Simulation summary

SiGe [Pmma], -1.5% biaxial strain in the (001) plane, other dimensions held by GGA-PBE -> E(ε) − E(0) 5.788 meV/atom, mean in-plane normal stress in the tension-positive convention -2.851 GPa
trigonal Ba2H3Cl [P-3m1, trigonal] by rev-vdW-DF2 -> mass per unit volume 4.30 g/cm3, energy relative to competing phases 3 meV/atom
PbTe [P-6m2] by r²SCAN -> DOS within ~0.2 eV of EF 0.258 states/eV per atom, average vF 5.118 10⁵ m/s
tetragonal NiRhAl2 [P4/mmm, tetragonal] by GGA-PBEsol -> bulk elastic modulus 190 GPa
CuAl2-type CuIn2 [I4/mcm, tetragonal] by GGA-PBEsol (remark: without LO-TO splitting) -> highest phonon wavenumber at q = 0 (without LO–TO splitting) 182 1/cm
hexagonal ordered Mg0.5Zn0.5O [P-6m2, hexagonal], biaxial ε∥ = -1%, (0001) plane by optB88-vdW -> atomic volume 11.4 Å3/atom
Ba2PtHg [Fm-3m] by r²SCAN -> mass per unit volume 8.87 g/cm3, energy relative to competing phases 112 meV/atom, energy of cohesion 3.19 eV atom⁻¹, DOS at the Fermi level 0.82 per eV per atom
orthorhombic YSc2AlN4 [Cmmm, orthorhombic] by r²SCAN (remark: doubtful) -> electron band mass 0.30 m0
Cu2TeS2Se2 [Fmm2], sheet, 1 layer by PBE+D3(BJ) -> theoretical minimum vertical band gap 0.271 eV
monoclinic BaCuSi2P3 [P21/m, monoclinic] by r²SCAN+rVV10 -> mass per unit volume 3.88 g/cm3, energy relative to competing phases 15 meV/atom, energy of cohesion 4.39 eV atom⁻¹
tetragonal CaYIr4Ge4 [P4/mmm, tetragonal] by r²SCAN -> net magnetization 0.00 Bohr magnetons per atom
Na5Co2F12 [P1] by PBE+U -> mass per unit volume 3.02 g/cm3
tetragonal lithium monosilicide [I41/a, tetragonal] by r²SCAN+rVV10 -> heat of formation -0.21 eV atom⁻¹; vs lab value: formation enthalpy -37 kJ/mol (at 298 K, from hydrogen sorption equilibria)
hexagonal KBaP [P-62m, hexagonal] by a learned potential, quasi-harmonic to first order, on a structure that the potential relaxed and DFT didn't -> orientationally averaged coefficient of linear thermal expansion α at 300 K from a machine-learned interatomic potential 21.0 ppm/°C, average Grüneisen parameter at 300 K from a machine-learning potential 1.63, αV KT (300 K, ML potential) 2.03 MPa/K, linear thermal expansion coefficient along the a axis at 300 K from a machine-learning potential 18.3 ppm/°C, b-axis CTE at 300 K (ML potential) 18.3 ppm/°C, thermal expansion coefficient along the c axis at 300 K from a machine-learned potential 26.5 ppm/°C
rutile zinc fluoride by GGA-PBEsol -> lowest q = 0 optical phonon frequency ν_opt (minus sign if imaginary) 61.37 1/cm, κl,avg (300 K) 7.705 W/m·K, κ_lat ⊥ c at 300 K 6.745 W/m·K, κph ∥ c at 300 K 9.625 W/m·K, directionally averaged lattice thermal conductivity at 300 K without isotope scattering 7.786 W/m·K
tetragonal CdInGaSe4 [I-4, tetragonal], biaxial ε∥ = -3%, (110) plane by HSE06@PBE -> theoretical VBM–CBM gap 1.83 eV
MnPdHg8 [Pm] by r²SCAN -> net magnetization 0.00 Bohr magnetons per atom
cubic ThRhSb [F-43m, cubic] by r²SCAN -> net magnetization 0.00 Bohr magnetons per atom
cubic AuPdIn [F-43m, cubic] by PBE+SOC -> theoretical VBM–CBM gap 0.00 eV
MnCl [C2/m] by r²SCAN -> mass per unit volume 3.43 g/cm3, energy of cohesion 3.23 eV atom⁻¹
LiScCl3 [P-1] by r²SCAN -> theoretical VBM–CBM gap 0.28 eV
monoclinic SnGeS2Se2 [Pm, monoclinic], two-dimensional crystal, 3-layer by PET-OMat-S+D3(BJ) (machine-learned potential) -> energy of cleavage 0.37 J/m2
Cu6Hg3As4S12 [R3], +0.5% uniaxial strain along [0001] by GGA-PBE -> E(ε) − E(0) 0.101 meV/atom, uniaxial stress σ (positive in tension) 0.375 GPa
orthorhombic RbBe2CN3 [Pmma, orthorhombic] by HSE -> theoretical VBM–CBM gap 2.24 eV
Cs2LaInI6 [Fm-3m] by HSEsol -> atomic volume 52.5 Å3/atom
trigonal ordered Ta0.5Nb0.5C [P-3m1, trigonal] by GGA-PBEsol -> lowest q = 0 optical phonon frequency ν_opt (minus sign if imaginary) 81.89 1/cm, phonon-induced electrical resistivity parallel to the basal plane at 300 K 39.30 μΩ·cm, ρc (phonon-limited, 300 K) 22.25 μΩ·cm, λep 0.673, electronic MFP λe (T = 300 K) 3.790 nm
CrIClF [Fddd] by r²SCAN+U -> maximum altermagnetic splitting ΔE_max 0.14 eV, mean altermagnetic band splitting 0.022 eV, energy of the lowest non-altermagnetic order relative to the lowest altermagnetic order 12.7 meV per magnetic atom
hexagonal RbScI3 [P63/mmc, hexagonal] by r²SCAN+rVV10, from the optical spectrum -> intraband plasma energy ħω_p 1.73 eV
rhombohedral CaCdF4 [R-3m, rhombohedral] by GLLB-SC -> electron band mass 0.70 m0
monoclinic Ge5Te4I2 [Cm, monoclinic] by a switching path -> ideal polarisation reversal field 0.5 MV/cm
hexagonal Zr3Ta2Ir3N [P63/mcm, hexagonal] by r²SCAN -> net magnetization 0.00 Bohr magnetons per atom
triclinic Bi2Si2O7 [P-1, triclinic], ISPIN = 1 by GGA-PBE -> mass per unit volume 6.23 g/cm3, energy of cohesion 5.35 eV atom⁻¹